First-principles data

1. Cu4KAsS4 (No. 4): HSE06 with spin-orbit coupling overall uniaxial spin fraction at the conduction band minimum in HSE06 60 %, E_g^dir − E_g (HSE06+SOC) 0.04 eV, valence-band-edge valley splitting calculated with HSE06 0.000 meV
2. VCaHO2 (No. 15): DFT (r2SCAN) volume 10.5 Å³ per atom
3. rhombohedral bismuth(III) telluride (No. 166): rev-vdW-DF2 net magnetization 0.00 Bohr magnetons per atom
4. tricalcium dibismuthide (No. 167): r²SCAN+rVV10 calculated band-gap energy 1.23 eV
5. rock-salt scandium mononitride (No. 225), spin polarisation off: DFT (r2SCAN) bulk modulus 213 GPa [experimental value: ScN (Fm-3m): bulk modulus = 221 GPa (powder, synchrotron XRD in a diamond anvil cell to 53.9 GPa)]
6. Pb3EuS4 (Cmmm): r²SCAN+rVV10 volume 26.1 Å³ per atom
7. SnSb2Te4 (No. 166), 2D sheet, 1L: r²SCAN+rVV10 cleavage energy E_cl 0.31 J/m²
8. γ-molybdenum monocarbide (No. 187), at a pressure of 20 GPa: CHGNet 0.3.0 (machine-learned potential) volume 10.0 Å³ per atom
9. ZnKP (No. 187), in the unit cell of KZnAs: DFT-PBEsol electron effective mass 0.08 mₑ
10. cuprous bromide (No. 129): DFT (r2SCAN) Fröhlich coupling constant for electrons 2.02, binding energy of the large electron polaron 27.9 meV, Fröhlich coupling constant for holes 4.80, binding energy of the large hole polaron 69.3 meV, ⟨ħω_LO⟩ 13 meV, high-frequency relative permittivity used in polaron modelling 4.35
11. Hg3Au4 (No. 166): DFT (r2SCAN) ρ 15.87 g cm⁻³, ΔE vs. competing phases 49 meV atom⁻¹, energy of cohesion 2.13 eV/atom, DOS(E_F) 0.40 per eV per atom
12. AgScSe2 (No. 164), biaxially strained by -0.75% in the (0001) plane: GLLB-SC harmonic average of the effective mass of holes over crystal directions 0.299 mₑ
13. BiLu2O3F3 (No. 8): hybrid DFT (HSE06) calculated minimum vertical gap between the valence and conduction bands 5.34 eV, ρ 9.01 g cm⁻³
14. magnesium fluoroborate (No. 164): r²SCAN+rVV10 volume 10.1 Å³ per atom
15. γ-cuprous iodide: DFT (r2SCAN) ion-clamped dielectric constant (r²SCAN) 5.76 [experimental value: electronic permittivity = 5.5 (zincblende)]
16. Li2Ge3ON4 (No. 8): r²SCAN+rVV10 with independent particles and HSE06's gap, at 589 nm double refraction at 589 nm (if that is longer than the direct-gap wavelength) 0.035, sub-direct-gap refractive index n(589 nm) 2.12
17. Ti2Rh (I4/mmm), (101) surface: r²SCAN+rVV10 work function φ 3.41 eV
18. PtRuZrSi2 (No. 119): PET-OMat-S (machine-learned potential) C44 69.17 GPa, ν_VRH 0.302, polycrystalline longitudinal elastic wave velocity v_l 5.679 km/s, transverse sound velocity v_t of the polycrystalline aggregate 3.027 km/s, Debye temperature Θ_D from the average sound velocity 400.9 K
19. Mn2Co2TeSe3 (No. 164): r²SCAN+rVV10 ρ 6.69 g cm⁻³, ΔE vs. competing phases 138 meV atom⁻¹, energy of cohesion 3.88 eV/atom, DOS(E_F) 0.32 per eV per atom
20. TaW3 (No. 131): DFT (r2SCAN) electronic density of states near the Fermi level (within about 0.2 eV) 0.624 states/eV per atom, isotropic shear modulus μ (Hill approximation) 110.0 GPa, VRH-averaged elastic modulus E 292.4 GPa, C11 555.7 GPa, C12 157.2 GPa, C13 159.4 GPa
21. TaBa2Li3N4 (No. 15): DFT (r2SCAN) ρ 5.73 g cm⁻³, ΔE vs. competing phases -23 meV atom⁻¹, energy of cohesion 4.62 eV/atom
22. wurtzite BP (P63mc), +2.4% biaxial strain in the (11-20) plane: PBEsol on HSE06 bands + spin-orbit coupling 300 K hole mobility in the direction normal to the strained plane 5868 cm2/V·s [experimental value: unstrained BP (sphalerite, F-43m): hole mobility = 70 cm²/(V s) (300 K, low-temperature form)]
23. Cu2O (Pn-3m), +1% biaxial strain in the (001) plane: DFT-PBEsol volume 12.7 Å³ per atom [experimental value: unstrained Cu2O (Pn-3m): volume = 12.97 Å³/atom (diffraction)]
24. Ga2PBi (No. 122): DFT-PBEsol bulk modulus 59 GPa